| Crystal | Space group | System | measured | Functional | Remark | Result |
|---|---|---|---|---|---|---|
| InBaTeO₆ | P312, #149 | (11-20) facet, slab thickness = 10.9 Å | - | LDA | - | work function 7.4 eV |
| hexagonal PtSb(10-11)/orthorhombic Ag₃AsS₄(110) interface | - | - | - | r²SCAN+rVV10 with HSE06 band edges | this method failed a lab check: a barrier's change between two metals on one substrate | electron barrier 0.581 eV; hole barrier 1.01 eV |
| Ac₃CeRb₄O₈ | R-3m, #166 | - | - | r²SCAN+U shifted to the HSE06 gap | - | refractive index at 589 nm (across c) 1.87; refractive index at 589 nm (along c) 1.81 |
| BiYRb₂Se₄ | P2/m, #10 | at T = 600 K | - | r²SCAN+rVV10 | - | cubic forces at classical thermal displacements percent of harmonic 29; four phonon percent of heat carrying phonons scattering 13; tunnelling percent of conductivity 18 |
| K4Al3Si3O12Cl | P-43n | at 300 K | - | r²SCAN | - | frequency below which heat is carried in 100 nm grains (50%) 80 cm-1; frequency below which heat is carried in 100 nm grains (90%) 457 cm-1 |
| GaIn₂SiS₃ | P-3m1, #164 | - | - | an independent-particle absorption spectrum (r²SCAN, shifted to HSE06's gap) | - | calculated height of the onset of absorption above the band gap 0.06 eV; birefringence at 589 nm 0.191; refractive index at 589 nm 2.91 |
| ZnMg₂SeS₂ | Cmc2₁, #36 | - | - | r²SCAN | - | static dielectric constant 7 |
| Pa3Pd2Si4 | C2/m | - | - | r²SCAN | - | reflectance (450 nm) 47 %; reflectance (550 nm) 52 %; reflectance (633 nm) 53 %; reflectance (650 nm) 53 % |
| ZnAs (zinc monoarsenide) | P2₁/c, #14 | temperature: 300, bands: hse06, carriers: electrons, doping: 19 | - | AMSET without the carriers' screening of phonons (r²SCAN's bands fitted to HSE06's, with spin-orbit coupling) | - | mobility of electrons at 300 K by AMSET 1574 cm²/(V s); mobility of electrons at 300 K by AMSET along the second-best axis 1510 cm²/(V s); share of polar phonons in the pure crystal's scattering of electrons at 300 K 98 %; rate at which polar phonons scatter electrons in the pure crystal at 300 K 11.4 per ps; mobility with 10¹⁹ electrons per cm³ at 300 K by AMSET 763 cm²/(V s); conductivity with 10¹⁹ electrons per cm³ at 300 K by AMSET 1222 S/cm |
| Ga₄InN₅ | Cm, #8 | P = 3 GPa | Ga4InN5 (alloy, P63mc): band gap = 2.58 eV (film, 51 nm, band-edge photoluminescence peak) | mTASK | - | calculated band gap 1.9 eV |
| SrMgZn | P21/c | - | - | r²SCAN | - | plasma frequency 3.21 eV; rms Fermi velocity 4.20 ×10⁵ m/s; resistivity times mean free path 21.8 ×10⁻¹⁶ Ω m²; lowest plasma frequency 2.66 eV; highest plasma frequency 3.78 eV; resistivity times mean free path along best axis 16.6 ×10⁻¹⁶ Ω m² |
| Ni₂MgY | Amm2, #38 | migration of the Ni interstitial, path: the easiest that leads in all three directions | - | r²SCAN on a learned potential's paths | - | migration barrier in all three directions 1.14 eV |